DFT results

crystal; symmetry; case; lab value; functional; result
MgGeO3; P21/m; +3.6% biaxial strain in the (001) plane, other dimensions held; unstrained MgGeO3 (Pbca): optical gap 5.68 eV (polycrystal, 295 K, diffuse reflectance); HISS; calculated band-gap energy 6.00 eV
Be2SnSiAs4; I-4; Cr on Sn's site; -; r2SCAN with HSE06 band edges; full width at half maximum of the emission band at 300 K for hole capture at charge -1 0.21 eV
monoclinic Ba2 O5 Te2; Pm; -; -; r2SCAN; "longitudinal e_max 0.67 C m⁻²; longitudinal piezoelectric d constant maximised over direction 21.2 pC/N; maximum shear piezoelectric response d_shear 54.5 pC/N; magnitude of the hydrostatic piezoelectric coefficient dh 5.3 pC/N; maximum longitudinal g coefficient 167 mV m/N; (k_t²)_max 5.7 %"
monoclinic La4 Si2 Sn5; P2/m; -; -; r2SCAN; "C44 46.5 GPa; C55 27.1 GPa; C66 45.9 GPa; C15 1.7 GPa; C25 1.9 GPa; C35 5.1 GPa"
monoclinic P6 Pd1 Sr1; C2/m; -; -; r2SCAN; enthalpy of formation -0.47 eV atom⁻¹
rhombohedral Hf2 Rh3 Y2; R-3m; -; -; SevenNet-0 (machine-learned potential); "shear modulus (VRH average) 17.94 GPa; isotropic Young's modulus in the Voigt–Reuss–Hill (VRH) scheme 50.21 GPa; elastic stiffness c11 107.1 GPa; elastic stiffness c12 80.78 GPa; elastic stiffness c13 71.31 GPa; elastic stiffness c33 93.10 GPa"
orthorhombic Er1 Ga4 Ni1; Cmcm; -; -; r2SCAN; "ρa(300 K) 15 μΩ·cm; resistivity ρb at T = 300 K 36 μΩ·cm; ρc(300 K) 21 μΩ·cm"
tetragonal Ga1 Ir3 Sc4; P4/mmm; -; -; r2SCAN; electronic density of states at the Fermi level N(EF) 0.38 per eV per atom